compound; space group; system; measured; method; remark; result
Ca2Pt3O8; C2/m; -; -; r2SCAN meta-GGA; -; elastic constant (C46) -4.8 GPa
A15 Ti3Sb; -; -; volume = 17.76 Å³/atom (diffraction); r2SCAN meta-GGA; -; volume 17.9 Å³ per atom
TaW3; P2/m; -; -; HSE03+SOC; -; theoretical band gap 0.00 eV
NpBr3Cl; Pmma; -; -; r2SCAN+rVV10; -; "mean Bader charge (Np) 2.16 e; mean Bader charge (Br) -0.53 e; mean Bader charge (Cl) -0.56 e"
ZrTeO5; C2/c; -; -; r2SCAN meta-GGA; -; "strongest infrared line 743 cm-1; strongest infrared line's intensity 2490 km/mol; total infrared intensity 8407 km/mol; highest polar longitudinal frequency 967 cm-1"
RhAu2Zn4; I4/mmm; -; -; r2SCAN meta-GGA; -; "mean Bader charge (Rh) -0.75 e; mean Bader charge (Au) -0.60 e; mean Bader charge (Zn) 0.48 e"
Sc3RuGa2AlGe2; Amm2; -; -; r2SCAN meta-GGA; -; formation energy -0.80 eV per atom
half-Heusler SnAuMg; F-43m; -; volume = 21.95 Å³/atom (diffraction); r2SCAN meta-GGA; -; volume 22.2 Å³ per atom
Fe2V3Nb3; Fmmm; -; -; MACE-MPA-0 (machine-learned potential); -; "shear modulus (Hill average) 70.31 GPa; Young's modulus (Hill average) 191.2 GPa; highest zone-centre vibration of the computed cell 291.8 cm⁻¹; energy of mixing from Nb3Fe and V3Fe in the P4/mmm structure 55.74 meV/atom; Poisson's ratio (Hill average) 0.360; longitudinal speed of sound in a polycrystal 6.476 km/s"
AgNaF2; R-3m; -; -; PET-MAD-S 1.6+D3(BJ) (machine-learned potential); -; lowest optical phonon at the zone centre (negative if imaginary) 85.94 cm⁻¹
In2LaCsI6; R3; biaxially strained by +1.6% in the (0001) plane; -; HSE03; -; theoretical smallest direct gap 3.055 eV
MnSnTeO6; P321; -; saturation moment per atom = 0.5444 μB (chiral trigonal, MnSb2O6 type, powder, 2.5 K, pulsed-field magnetisation); r2SCAN+U; -; magnetisation 0.18 T
scheelite-type Mo2BiLiO8; I-4; -; -; HSE06 hybrid DFT; -; "theoretical least direct gap 4.08 eV; theoretical band gap with spin-orbit coupling 3.18 eV; theoretical least direct gap with spin-orbit coupling 3.65 eV"
Mn5Ta4Hf; P4/mmm; -; -; r2SCAN meta-GGA; -; volume 14.4 Å³ per atom
Cr4Zr2Si5; Ibam; (010) surface, top layer Si, then Cr; -; r2SCAN meta-GGA; -; outer atoms move out from slab middle (Si) -0.01 Å
YWN3; Cmcm; -; -; r2SCAN meta-GGA; without LO-TO splitting; highest zone-center phonon 967 cm⁻¹
MnSrSbF; P4/nmm; for T = 300 K; -; r2SCAN meta-GGA; -; "cubic forces at classical thermal displacements percent of harmonic 22; four phonon percent of heat carrying phonons scattering 7; tunnelling percent of conductivity 2"
Ni9Hf2Y; R-3m; -; -; r2SCAN meta-GGA; -; "magnetisation 0.047 T; spin polarisation at Fermi level -48 %"
I4/mcm CuAl2(101) on Fm-3m TaN(100); -; -; -; r2SCAN+rVV10; -; "work of separation 1.82 J/m²; shortest distance across 1.96 Å; contact potential 1.57 eV"
cubic LaS (100) deposited on tetragonal LaCuOSe (102); -; -; -; r2SCAN+rVV10 with HSE06 band edges; this method failed a lab check: a barrier's change between two metals on one substrate; "electron barrier 0.604 eV; hole barrier 2.02 eV"
IrBa2Cs; Cmcm; (041) surface; -; r2SCAN+rVV10; -; surface energy 0.24 J/m²
Cs3HI2; P-3m1; -; -; r2SCAN+rVV10; -; "electron density of states mass 0.52 m_e; effective density of conduction states at 300 K 9.4e+18 per cm³; distance to the next conduction band 0.68 eV; hole mass 21 m_e; hole density of states mass 20 m_e; effective density of valence states at 300 K 2.3e+21 per cm³"
Sn2Ge3SeTe4; R3m; (11-20) surface, d_slab = 8.5 Å; -; rev-vdW-DF2; -; theoretical smallest direct gap 0.884 eV
AlCo6Fe5; Immm; -; -; r2SCAN meta-GGA; -; bulk modulus 201 GPa
Mn3Ni electrode on a-SiO2; -; -; -; r2SCAN with HSE06 band edges; "a learned potential made the glass; doubtful"; hole barrier 4.962 eV
monoclinic Pb2O3 (100) on a tetragonal BaTiO3 (110) substrate; -; -; -; r2SCAN+rVV10; -; "work of separation 0.883 J/m²; shortest distance across 2.56 Å; interface dipole 0.393 eV"
pyrochlore La2Hf2O7; Fd-3m; -; -; an estimate of Ce³⁺'s light (PBEsol ΔSCF and a learned potential's force constants, scaled to measurement); -; estimated energy of Ce³⁺'s 5d-4f emission 3.36 eV
Rb2GeO2Se; C2/m; -; -; r2SCAN+rVV10; -; "hole mass (at 7° from the normal to the ab plane) 1.5 m_e; hole mass (at 7° from a) 5.2 m_e; hole mass (along b) 8.3 m_e"
alpha-TeO2; P41212; -; -; r2SCAN meta-GGA; -; "Frohlich binding (hole) 219 meV; Frohlich binding (electron) 145 meV"
CrMgBO4; Pnma; for T = 600 K; -; r2SCAN+U; -; "frequency below which heat is carried (50%) 122 cm-1; frequency below which heat is carried (90%) 260 cm-1"
CrSrAsO6; P312; -; -; r2SCAN+U shifted to the HSE06 gap; -; "theoretical onset above band gap 0.02 eV; onset of direct absorption at 10 per μm 3.27 eV; direct absorption at 589 nm 0.00 per μm; efficiency of an ideal solar cell 0.5 μm thick by direct absorption 18.0 %"
Pd2NiSc3; P-3m1; -; -; r2SCAN meta-GGA; -; "states at the Fermi level per eV per atom of its element (Sc 3d) 0.60; states at the Fermi level per eV per atom of its element (Ni 3d) 0.48; states at the Fermi level per eV per atom of its element (Pd 4d) 0.18"